{"formula": "IrAl", "sg": "P3m1", "xc": "OFR2", "formation energy [eV per atom]": -0.41, "measured": "IrAl (Pm-3m): formation enthalpy = -185 kJ/mol (by direct synthesis calorimetry)"}
{"formula": "HfTaPtSe6", "sg": "P3m1", "xc": "LDA", "remark": "doubtful: it includes the strain energy of another functional's geometry", "formation energy [eV per atom]": -0.81}
{"formula": "Os2TaAl", "sg": "P4/mmm", "xc": "r2SCAN", "formation energy [eV per atom]": -0.58}
{"formula": "Na2LaYS4", "sg": "P2/m", "xc": "optB88-vdW", "remark": "doubtful: it includes the strain energy of another functional's geometry", "formation energy [eV per atom]": -2.15}
{"formula": "MnNiSeS3", "sg": "Cm", "xc": "PET-OMat-S (machine-learned potential)", "remark": "doubtful: it includes the strain energy of another functional's geometry", "formation energy [eV per atom]": -0.36}
{"formula": "γ-N", "xc": "r2SCAN+rVV10", "formation energy [eV per atom]": -0.05}
{"formula": "MoNbPd4", "sg": "Pmmm", "xc": "r2SCAN", "formation energy [eV per atom]": -0.27}
{"formula": "Zr3Zn3N", "sg": "Fd-3m", "xc": "r2SCAN", "formation energy [eV per atom]": -0.85}